Compound	Symmetry	System	Functional	Remark	Result	observed
Sc5Cu9Se12	Cm, No. 8	temperature: 300, bands: hse06, carriers: electrons, doping: 19	strained cells' levels (r2SCAN, without spin-orbit coupling)	-	electrons' deformation potential 0.9 eV	-
ZnSiN2	I-42d	-	r2SCAN meta-GGA	-	energy of formation -1.0 eV per atom	-
Zn2AuCaSi	I4mm, No. 107	-	r2SCAN meta-GGA	-	unscreened plasma energy of free electrons 5.81 eV; least unscreened plasma energy over polarisations 4.98 eV; lowest plasmon 12.45 eV; sunlight absorbed by an opaque piece 43 %; daylight through a 10 nm film 21 %; width of hyperbolic range 0.00 eV	-
Ru6TaTi5	Immm, No. 71	-	r2SCAN meta-GGA	-	mean interband ε2 from 800 to 2500 nm 22	-
barbosalite (Fe3P2O10H2)	-	-	r2SCAN+U	-	shear modulus 50.4 GPa; Young's modulus 130 GPa; Poisson ratio 0.29; density 3.63 g/cm³; hydrostatic bulk modulus 102 GPa; universal anisotropy index 0.51	density = 3.6 g/cm³ (barbosalite, natural mineral, minor Mn)
La2MgPd	P4/mmm	-	r2SCAN meta-GGA	-	colour CIELAB (L*) 77; colour CIELAB (a*) 0.00; colour CIELAB (b*) -1; colour CIELAB (C*) 1	-
Pd3P2S8	P-3m1, No. 164	substitutional N on the S site (N_S), 6i site at (0.18, 0.82, 0.19), under the growth conditions most favorable for the defect	r2SCAN+rVV10 with HSE06 band edges	-	formation energy with Fermi level in mid gap 2.90 eV	-
Al2O3	P-31c, No. 163	-	r2SCAN meta-GGA	-	distance to the next valence band 0.00 eV	-
VSi2O6	C2/c, No. 15	-	r2SCAN+U	-	effective density of valence states at 300 K 7.3e+20 per cm³; distance to the next valence band of its spin 0.00 eV; distance to the valence top of the other spin 1.57 eV	-
Zn4ZrMg	F-43m, No. 216	-	r2SCAN meta-GGA	-	volume 16 Å³ per atom	-
ZnPdCoHf	F-43m, No. 216	-	r2SCAN meta-GGA	-	bulk modulus 157 GPa	-
Sn4As2P	I-42m	-	r2SCAN+rVV10	-	interband ε2 (0.5 eV) 23; interband ε2 (0.75 eV) 9.9; interband ε2 (1 eV) 8.3; interband ε2 (1.25 eV) 12; interband ε2 (1.5 eV) 24; interband ε2 (2 eV) 18	-
CsLaIn2Br6	R3	-	r2SCAN+rVV10	-	energy above hull 86 meV/atom; cohesive energy 3.48 eV/atom; density 4.17 g/cm³	-
C4H6O3	P2_1/c, No. 14	-	r2SCAN+rVV10	-	energy above hull 227 meV/atom; cohesive energy 4.62 eV/atom; density 1.58 g/cm³	-
Ruddlesden-Popper MnCa2O4	I4_1/acd, No. 142	-	r2SCAN+U	-	density 4.10 g/cm³; energy above competing phases -14 meV/atom	MnCa2O4 (K2NiF4 type, I4/mmm): density = 4.067 g/cm³ (powder, 298 K, from measured lattice constants, X-ray density)
PbY3B	Pm-3m, No. 221	-	DFT (PBEsol)	-	density 6.508 g/cm³; mean distance to the nearest neighbour 2.697 Å; lattice constant a 4.982 Å; mean distance from the Y site to its 2 nearest neighbours 2.491 Å	-
eta-Hf3N2 (01-15) surface	-	-	r2SCAN meta-GGA	on (01−15), with the saddle 0.67 eV below the gas	barrier to splitting gaseous H2O in r2SCAN 0.00 eV	-
BN	F-43m, No. 216	substitutional S on the N site (S_N), optimal growth conditions for forming the defect	r2SCAN with HSE06 band edges	further charges may be stable	formation energy with Fermi level at valence band top (charge +1) 1.50 eV; formation energy with Fermi level at valence band top (charge 0) 7.18 eV	-
Co4LuLa3Si4	I4mm, No. 107	-	DFT (PBEsol)	doubtful: it relaxed to a cell whose proportions differ from the given one's by over 8%	density of states within about 0.4 eV of the Fermi level 0.770 states/eV per atom; shear modulus (Hill average) 36.37 GPa; Young's modulus (Hill average) 92.71 GPa; highest zone-centre vibration of the computed cell 375.3 cm⁻¹; energy of mixing from LaCoSi and LuCoSi in the P4/nmm structure 16.63 meV/atom; Poisson's ratio (Hill average) 0.275	-
PtCa2Sb2	C2/m, No. 12	Mössbauer signal from 121Sb nuclei	r2SCAN+rVV10	-	mean isomer shift against InSb 0.74 mm/s	-
ZrPtSn	F-43m	at 300 K	r2SCAN meta-GGA	-	cubic forces at classical thermal displacements percent of harmonic 13; four phonon percent of heat carrying phonons scattering 5; tunnelling percent of conductivity 0.00	-
monoclinic Ga2S3	-	-	PBE0	-	lattice constant a 11.327 Å; lattice constant b 6.492 Å; lattice constant c 7.070 Å; cell angle β 121.16 degrees	a = 11.121, b = 6.409, c = 7.012 Å (powder, synchrotron X-ray diffraction, on the paper's own axes)
NiRaIO6	P312, No. 149	-	r2SCAN meta-GGA	-	bulk over shear modulus 2.34; longitudinal sound speed 4.89 km/s; transverse sound speed 2.55 km/s; mean sound speed 2.86 km/s; Debye temperature 343 K; minimum lattice thermal conductivity 0.91 W/(m K)	-
PbSrSiS4	P2_1/m, No. 11	-	r2SCAN+rVV10	-	energy above hull 4 meV/atom; cohesive energy 4.46 eV/atom; density 4.45 g/cm³; formation energy with spin-orbit coupling -1.252 eV/atom	-